Calculated properties

6H-perovskite Ba3O9Sb2Zn / r²SCANh / static k value 19.0 [experiment: static permittivity 13 (ceramic, at 7.7 GHz)]
(110)-oriented LaMgSb2 surface in #57 / r²SCAN+rVV10 / γ_surf 0.80 J/m^2
GaHf4InP2 in #187 / r2SCAN / average partial charge on hafnium by Bader partitioning 1.49 e / average partial charge on indium by Bader partitioning -0.94 e / average partial charge on gallium by Bader partitioning -1.14 e / average partial charge on phosphorus by Bader partitioning -1.94 e
Ce6CrS14Si2 in #1 / r2SCAN / effective mass of electrons 14.00 m_e
MoNi2P4W in #187 / r2SCAN / DOS(E_F) (with SOC) 0.25 per eV per atom
MgNi2Y6 in #71 / r2SCAN / D(E_F) 1.07 per eV per atom
GdSi in Pnma / BEEF-vdW (remark: in its own antiferromagnetic order) / magnetic moment 0.00 μB per atom [experiment: saturation moment per atom 3.65 μB (single crystal, in a saturating field, 4.2 K, pulsed-field magnetization up to 40 T)]
LiPbRhTi in #216 / mTASK (remark: doubtful) / effective mass of electrons 6.91 m_e
C19H16O in #9 / r²SCAN+rVV10 shifted to the HSE06 gap / refractive index extrapolated to infinite wavelength 1.86 / optical permittivity ε_opt 3.47 / index of refraction at 589 nm 1.97 / long-wavelength birefringence 0.369 / 589 nm birefringence 0.487 / reciprocal dispersive power 8.2
CoCrKSe3 in #11 / r2SCAN / B_0 30 GPa
BFeMo in #63 / r²SCAN + spin-orbit coupling / molybdenum orbital moment m_orb for S ∥ c 0.002 Bohr magnetons / molybdenum orbital moment m_orb for S ∥ a 0.002 Bohr magnetons
zinc blende CdS in #216 / B3LYP / Debye temperature 233 K [experiment: CdS (P63mc): Debye temperature 210 K (300 K)]
CdMg2Se4Zn in #38 / OFR2 / volume per atom 25.4 Å³ per atom
In2S5Zn2 in #186 / r²SCAN+rVV10 / maximum phonon frequency 410 cm⁻¹
bcc Mo(110)/CsCl-type TmTl(110) stack / r²SCAN+rVV10 / work of separation (WoS) 3.29 J/m^2 / minimum distance across the interface d_min 2.90 Å / Φ(film) − Φ(substrate) 0.782 eV
(101)-oriented Ge4Pd5Pt4 surface in #87, thickness t = 3.7 Å / HSE06 / near-Fermi-level density of states (DOS, window half-width ≈ 0.2 eV) 0.376 states/eV per atom
C28H36N2 in #2 / HSE06 / theoretical E_g^dir 5.26 eV / theoretical fundamental gap including spin–orbit effects 5.23 eV
Ag2K2Te4Th in #12 / r²SCAN+rVV10 / Pugh's ratio B/G 1.95 / compressional wave velocity 2.88 km/s / transverse sound velocity 1.59 km/s / average sound velocity 1.77 km/s / Debye temperature 166 K / minimal lattice thermal conductivity (k_min) 0.33 W m-1 K-1
(101)-oriented Co4GaMn3 surface in #139, top layer a half layer of Ga, then Co / r2SCAN / directionally averaged tensile surface stress -0.8 N/m
AuNi2Sn in #38 / r2SCAN / formation energy from the elements 0.02 eV per atom
N3ScW in #11, at a temperature of 600 K / r2SCAN / median group velocity of heat-carrying phonons along the direction of lowest thermal conductivity 2.0 km/s / median lifetime of phonons carrying heat along the worst-conducting direction 10 ps
As4Be2GeSn in #82, +2% isotropic strain within the (001) plane / mBEEF / volume per atom 21.5 Å³ per atom
(30-1)-oriented CeS6Y3 surface in #11, top layer S, then 2 S / r2SCAN / γ_surf 0.65 J/m^2
C13H17BrO5S in #4 / r²SCAN+rVV10 / 3p orbital population per S atom (occupied states) 1.5 / VBM-referenced center of mass of the occupied S 3p partial DOS -6.87 eV / 4p orbital population per Br atom (occupied states) 5.2 / VBM-referenced center of mass of the occupied Br 4p partial DOS -0.84 eV